Bulk modulus: theory against experiment

RbMnF4 (P21/c): calculated: r²SCAN+U 41.8 GPa | measured: 49 GPa (powder, 295 K, energy-dispersive X-ray diffraction under pressure)
chalcopyrite CuInTe2: calculated: DFT (PBEsol) 50.86 GPa; HSE06 hybrid DFT 46.2 GPa; PBE0 47 GPa | measured: 45.4 GPa
NH3 (P213): calculated: r²SCAN+rVV10 10 GPa | measured: 7.56 GPa (ice)
TlSe-type TlInTe2 (I4/mcm): calculated: PET-OMAD-S (machine-learned potential) 23.72 GPa; PET-MAD-S 1.6 (machine-learned potential) 20.89 GPa; DFT (PBEsol) 26.67 GPa | measured: 19.4 GPa (tetragonal TlSe-type (B37), powder, high-pressure synchrotron XRD)
norsethite BaMg(CO3)2 (R-3c): calculated: r2SCAN meta-GGA 75 GPa | measured: 66.2 GPa (single crystal, single-crystal X-ray diffraction in a diamond-anvil cell)
fcc Ca (Fm-3m): calculated: DFT (PBE) 17.38 GPa; r2SCAN meta-GGA 17.94 GPa; PBE0 17.3 GPa | measured: 16.8 GPa (compressibility)
EuIrGe3 (I4mm): calculated: HSE06 hybrid DFT 98.4 GPa; DFT-LDA 112 GPa; PBE0 98.5 GPa | measured: 101.4 GPa (powder, synchrotron XRD in neon)
β-PbO2: calculated: r²SCAN+rVV10 137 GPa; r²SCAN+D3(BJ) 144.6 GPa; DFT (PBE) 112.4 GPa | measured: 175 GPa (rutile type)